{"formula": "monoclinic PbCd₄Se₅", "sg": "C2/m, No. 12", "xc": "r2SCAN meta-GGA", "mean distance between the selenium site and the 6 closest atoms [Å]": 2.892}
{"formula": "monoclinic WBr₂F", "sg": "C2/m, No. 12", "xc": "r2SCAN+rVV10", "max. atomic moment [Bohr magnetons]": 0.86, "magnetization [T]": 0.00, "FM stabilisation energy against the most favourable competing order [meV per magnetic atom]": -138}
{"formula": "MgMoN2", "sg": "P63/mmc", "xc": "DFT (PBEsol)", "atomic volume [Å3/atom]": 10, "measured": "volume = 9.68 Å³/atom (298 K, diffraction)"}
{"formula": "orthorhombic CsSrVO₄", "sg": "Cmcm, No. 63", "xc": "DFT (PBE)", "volumetric mass density [g/cm^3]": 4.25, "crystal binding energy relative to isolated atoms [eV per atom]": 5.46}
{"formula": "Hf2SSe2Te", "sg": "Pm", "case": "sheet, 2 layers", "xc": "PBE+D3(BJ)", "cleaving energy [J m-2]": 0.4}
{"formula": "monoclinic Sr₂CaWO₆", "sg": "P2₁/c, No. 14", "xc": "HSE06 hybrid DFT", "calculated bandgap [eV]": 4.7, "measured": "band gap = 3.6 eV (powder, diffuse reflectance)"}
{"formula": "tetragonal SrMg₆Cd₂", "sg": "P4/mmm, No. 123", "xc": "r2SCAN with the coupling to phonons", "γ (r2SCAN) [mJ/(mol K²)]": 12.12}
{"formula": "orthorhombic Cs₂Y₂W₃O₁₃", "sg": "Cmcm, No. 63", "case": "no spin", "xc": "r2SCAN meta-GGA", "atomic volume [Å3/atom]": 20}
{"formula": "BaCaSi", "sg": "Pnma", "case": "(011) surface", "xc": "DFT (PBE)", "surface formation energy [J m-2]": 0.6}
{"formula": "cubic LiScNi₆C₂", "sg": "Fm-3m, No. 225", "xc": "DFT (PBE)", "magnetization [T]": 0.07, "abs(P(EF)) [%]": 49, "FM stabilisation energy against the most favourable competing order [meV per magnetic atom]": 1}
{"formula": "trigonal Tc₂Al₃", "sg": "P-3m1, No. 164", "xc": "r2SCAN meta-GGA", "atomic volume [Å3/atom]": 16}
{"formula": "Na4IF3", "sg": "Pm-3m", "xc": "DFT-LDA", "electron band mass [mₑ]": 0.43}
{"formula": "rhombohedral NaEu(CO₃)₂", "sg": "R-3, No. 148", "case": "U: 5, valence: 3", "xc": "r2SCAN+U, with Eu³⁺ and U = 5 eV", "top of the occupied 4f states (r2SCAN+U) [eV]": -4.3, "r2SCAN+U energy of the lowest unoccupied 4f state [eV]": 1.4}
{"formula": "monoclinic LiAc₂O₂(PO₄)", "sg": "P2/c, No. 13", "xc": "HSE06 hybrid DFT", "calculated bandgap [eV]": 5.9}
{"formula": "cubic perovskite CaSnO3", "sg": "Pm-3m", "xc": "rev-vdW-DF2", "remark": "doubtful", "directionally averaged hole effective mass (harmonic mean) [mₑ]": 1.052}
{"formula": "cubic Rb₄HgCl₆", "sg": "Im-3m, No. 229", "xc": "r2SCAN+rVV10", "atomic volume [Å3/atom]": 35}